Gd12Al12O35 [Pm] | DFT (r2SCAN) (remark: the magnetic order is undecided) | largest atomic moment 6.89 μB | magnetisation 0.00 T | lead of parallel spins over the best other order -3 meV per magnetic atom
ScCo4In [F-43m] | revTPSS | largest atomic moment 1.27 μB | magnetisation 0.67 T | size of the spin polarisation at Fermi level 58 % | lead of parallel spins over the best other order 28 meV per magnetic atom
nickel hafnium oxide Ni₂HfO₅ [P2₁/c] | r2SCAN+U (remark: the magnetic order is undecided) | largest atomic moment 1.23 μB | magnetisation 0.27 T | size of the spin polarisation at Fermi level 100 % | lead of parallel spins over the best other order 1 meV per magnetic atom
Ti-Mn compound Ti₅Mn₇ [P3̄m1] | DFT (r2SCAN) | largest atomic moment 2.64 μB | magnetisation 0.51 T | size of the spin polarisation at Fermi level 6 %
copper chromium oxide CuCrO₂ [R3̄m] | r2SCAN+U | largest atomic moment 2.44 μB | magnetisation 0.00 T | lead of parallel spins over the best other order -4 meV per magnetic atom; vs measured: ordered moment 2.8 μB (for Cr, give or take 0.2, the largest moment of an elliptical helix, at 5 K, by neutron diffraction, on a single crystal)
actinium iron aluminum oxide Ac₂FeAlO₆ [Fm3̄m] | hybrid DFT (HSE06) | largest atomic moment 4.02 μB | magnetisation 0.00 T | lead of parallel spins over the best other order -13 meV per magnetic atom
calcium chromium selenide CaCr₂Se₄ [Fd3̄m] | r2SCAN+rVV10 | largest atomic moment 3.01 μB | magnetisation 0.42 T | lead of parallel spins over the best other order 22 meV per magnetic atom
cobalt palladium zirconium oxide CoPd₂ZrO₆ [Imma] | r2SCAN+U | largest atomic moment 2.58 μB | magnetisation 0.00 T | lead of parallel spins over the best other order -6 meV per magnetic atom
TaVFe2SnSb [P-4m2] | DFT (r2SCAN) | largest atomic moment 1.80 μB | magnetisation 0.11 T | size of the spin polarisation at Fermi level 100 %
Fe2MnAl [P4/mmm] | DFT (r2SCAN) | largest atomic moment 3.10 μB | magnetisation 1.86 T | size of the spin polarisation at Fermi level 69 % | lead of parallel spins over the best other order 20 meV per magnetic atom; vs measured: Fe2MnAl (Fm-3m): saturation moment per atom 0.395 μB (magnetization)
bismuth nickel oxide BiNi₆O₈ [Fm3̄m] | DFT (r2SCAN) | largest atomic moment 1.59 μB | magnetisation 0.06 T | size of the spin polarisation at Fermi level 64 % | lead of parallel spins over the best other order -132.1 meV per magnetic atom
Ti3Zn2Ga [P4/mmm] | DFT (r2SCAN) (remark: the magnetic order is undecided) | largest atomic moment 0.73 μB | magnetisation 0.00 T | size of the spin polarisation at Fermi level 0.00 % | lead of parallel spins over the best other order -4 meV per magnetic atom
copper titanium sulfide Cu₃TiS₄ [P4̄3m] | DFT (r2SCAN) | largest atomic moment 0.14 μB | magnetisation 0.06 T | size of the spin polarisation at Fermi level 60 % | lead of parallel spins over the best other order 4 meV per magnetic atom
Zr-Mn-Fe compound Zr₂MnFe₃ [R3̄m] | DFT (r2SCAN) | largest atomic moment 2.88 μB | magnetisation 0.91 T | size of the spin polarisation at Fermi level 14 % | lead of parallel spins over the best other order 88 meV per magnetic atom
Zn2ZrTiTe6 [C2/m] | r2SCAN+rVV10 (remark: the magnetic order is undecided) | largest atomic moment 0.09 μB | magnetisation 0.00 T | size of the spin polarisation at Fermi level 36 % | lead of parallel spins over the best other order 0.0 meV per magnetic atom
dysprosium iron telluride Dy₆FeTe₂ [P6̄2m] | r2SCAN+rVV10 (remark: 4f moments left out) | largest atomic moment 2.46 μB | magnetisation 0.04 T | size of the spin polarisation at Fermi level 6 % | lead of parallel spins over the best other order 52 meV per magnetic atom
cesium sodium cobalt oxide Cs₂Na₄Co₂O₅ [P4₂/mnm] | r2SCAN+rVV10 | largest atomic moment 2.21 μB | magnetisation 0.00 T | lead of parallel spins over the best other order -103 meV per magnetic atom
gadolinium telluride GdTe₃ [Cmcm] | DFT (r2SCAN) | largest atomic moment 7.07 μB | magnetisation 0.00 T | size of the spin polarisation at Fermi level 0.00 %
osmium rhodium silicide Os₇RhSi₈ [R3] | DFT (r2SCAN) | largest atomic moment 0.24 μB | magnetisation 0.05 T | size of the spin polarisation at Fermi level 87 %
PbCu2WO6 [Pbca] | r2SCAN+U | largest atomic moment 0.66 μB | magnetisation 0.00 T | lead of parallel spins over the best other order -4 meV per magnetic atom
potassium uranium bromide KUBr₆ [R3̄] | r2SCAN+rVV10 | largest atomic moment 1.20 μB | magnetisation 0.00 T | lead of parallel spins over the best other order -1 meV per magnetic atom
SrNi2(PO4)2·2H2O [C2/m] | r2SCAN+U | largest atomic moment 1.72 μB | magnetisation 0.00 T | lead of parallel spins over the best other order -1 meV per magnetic atom
copper hafnium oxide Cu₃HfO₅ [P1] | DFT (r2SCAN) | largest atomic moment 0.62 μB | magnetisation 0.00 T | lead of parallel spins over the best other order -26 meV per magnetic atom
Y3Al3Cr2O12 [Ia-3d] | DFT (r2SCAN) (remark: the magnetic order is undecided) | largest atomic moment 2.45 μB | magnetisation 0.31 T | lead of parallel spins over the best other order 0.0 meV per magnetic atom
U₃Rb₃Ge₂O₁₃ [P6̄2c] | r2SCAN+U | largest atomic moment 0.91 μB | magnetisation 0.00 T | lead of parallel spins over the best other order -9 meV per magnetic atom
calcium zirconium carbide CaZr₅C₃ [P1̄] | DFT (r2SCAN) (remark: the magnetic order is undecided) | largest atomic moment 0.09 μB | magnetisation 0.01 T | size of the spin polarisation at Fermi level 9 %
La-Ni compound La₂Ni₁₇ [R3̄m] | DFT (r2SCAN) | largest atomic moment 0.66 μB | magnetisation 0.42 T | size of the spin polarisation at Fermi level 69 % | lead of parallel spins over the best other order 36 meV per magnetic atom
Y-Mn-Bi compound Y₆MnBi₂ [P6̄2m] | DFT (r2SCAN) | largest atomic moment 3.93 μB | magnetisation 0.06 T | size of the spin polarisation at Fermi level 28 % | lead of parallel spins over the best other order 122 meV per magnetic atom
Sr2TiVN4 [P4/nmm] | DFT (r2SCAN) | largest atomic moment 0.63 μB | magnetisation 0.00 T | size of the spin polarisation at Fermi level 0.00 % | lead of parallel spins over the best other order -16 meV per magnetic atom
cobalt tin oxide CoSn₂O₆ [P2₁] | r2SCAN+U+rVV10 | largest atomic moment 2.69 μB | magnetisation 0.06 T | lead of parallel spins over the best other order 15 meV per magnetic atom
NiMnIn2O6 [P21/c] | hybrid DFT (HSE06) | largest atomic moment 2.69 μB | magnetisation 0.56 T; vs measured: ordered moment 3 μB (for Mn, 1.5 K, neutron powder diffraction)
magnesium iron gallium oxide MgFeGaO₄ [Imma] | r2SCAN+U | largest atomic moment 4.03 μB | magnetisation 0.00 T | lead of parallel spins over the best other order -10 meV per magnetic atom